Formula & Space group & Case & Method & Remark & Result & measured \\
\hline
Hg1 Sr1 & Pm3̄m & Ag_Hg defect, 1-in-16 replacement & WC & - & electronic DOS in a window of about ±0.4 eV centered on the Fermi energy 0.628 states/eV per atom & - \\
alpha-Li₂O & - & - & PBE & - & volume per atom 8.3 Å3/atom & volume 8.22 Å³/atom (diffraction) \\
NaZnP & P63/mmc & - & r²SCAN & - & ρ 3.32 g/cm³; energy above the lowest-energy combination of other phases -104 meV atom⁻¹; cohesive energy per atom 2.53 eV atom⁻¹ & - \\
F6 In1 K2 Na1 & Fm3̄m & - & PET-OMAD-S (machine-learned potential) & - & speed of sound (longitudinal, polycrystalline) 4.475 km/s; polycrystalline transverse sound velocity 2.490 km/s; θD^el 328.4 K & - \\
Fe2 O10 Sr7 & R3̄m & - & r2SCAN+U & - & ρ 4.89 g/cm³; energy above the lowest-energy combination of other phases 89 meV atom⁻¹ & - \\
C2 Hf1 Zr1 & P4/mmm & lattice parameters set to ZrTaC₂ values & r²SCAN & - & bulk resistivity at room temperature 12.9 μΩ·cm & - \\
SrPtSb & P-6m2 & - & PBEsol & - & heat of formation -0.93 eV atom⁻¹ & - \\
HfSiC2 & P63mc & +1.6% biaxial strain in the (0001) plane, other dimensions held & optB88-vdW & - & hole effective mass mh* harmonically averaged over directions 0.531 mₑ & - \\
As3 Cd3 Rb1 & Pm3̄n & - & r2SCAN+rVV10 & - & magnetic moment 0.00 μB per atom & - \\
Au1 Ca1 N1 & P4₂/mmc & - & r²SCAN & - & magnetic moment 0.00 μB per atom & - \\
Cu1 F3 & P6₃22 & - & PBE & - & largest site-resolved magnetic moment 0.86 μB; saturation magnetization 0.00 T; ferromagnetic stabilization energy relative to the lowest competing magnetic order -130 meV per magnetic atom & - \\
Al5P2As3 & I-4m2 & - & PBEsol & - & low-frequency dielectric constant 11.1 & - \\
Mg2ScTaO6 & R3 & gap: HSE06 & the Bethe-Salpeter equation (on r2SCAN's bands) & - & Eb^BSE (lowest singlet exciton) 1.228 eV; energy of the first bright exciton relative to the lowest singlet exciton 0.000 meV; total oscillator strength of the lowest bright exciton 0.36 per nm³; lowest bright exciton oscillator strength for optimally polarised light 1.1 per nm³; singlet–triplet energy gap ΔEST 223.5 meV & - \\
Hg2 Te3 Zn1 & P3m1 & - & r²SCAN & doubtful: the gap is so narrow that the bands may be crossed or inverted & calculated lowest direct bandgap 0.125 eV & - \\
LaRu2As2 & I4/mmm & - & r²SCAN & - & ρ 8.54 g/cm³; energy above the lowest-energy combination of other phases 8 meV atom⁻¹; cohesive energy per atom 5.32 eV atom⁻¹; total density of states (TDOS) at EF 0.47 per eV per atom & - \\
Al2AsP & P-4m2 & 4 + 4 superlattice & HSE06@PBE & - & calculated band-gap energy 2.01 eV & - \\
CaCd2 & Imma & - & r²SCAN & - & magnetic moment 0.00 μB per atom & - \\
K4 O4 Th1 & C2/m & - & HSE06 & - & calculated minimum direct energy gap 2.74 eV & - \\
B1 Na3 O3 & P6̄2m & - & r²SCAN & - & volume per atom 11.1 Å3/atom & B1 Na3 O3 (P21/c): volume 12.18 Å³/atom (diffraction) \\
C2 Na2 Ni1 & P3̄m1 & - & HSE06 & - & calculated band-gap energy 0.45 eV & - \\
SrSn3Te4 & Pm-3m & - & PBEsol & - & heat of formation -0.62 eV atom⁻¹ & - \\
Al1 As2 Ga2 Sb1 & I4̄m2 & - & PBE & - & volume per atom 25.7 Å3/atom & - \\
Ca2 I1 P1 & R3̄m & - & PBEsol & - & softest optical mode frequency at q = 0 (negative if unstable) 70.59 cm^-1; isotropic average of the lattice thermal conductivity tensor at 300 K 2.500 W/mK; lattice thermal conductivity perpendicular to the c axis at 300 K 2.906 W/mK; c-axis phonon thermal conductivity κph at T = 300 K 1.689 W/mK; mean κ_lat of the monoisotopic crystal at T = 300 K 2.510 W/mK & - \\
Heusler AuAgZn₂ & - & Vac_Ag⁰ defect, supercell of 32 atoms & PBE & - & electronic DOS in a window of about ±0.4 eV centered on the Fermi energy 0.267 states/eV per atom & - \\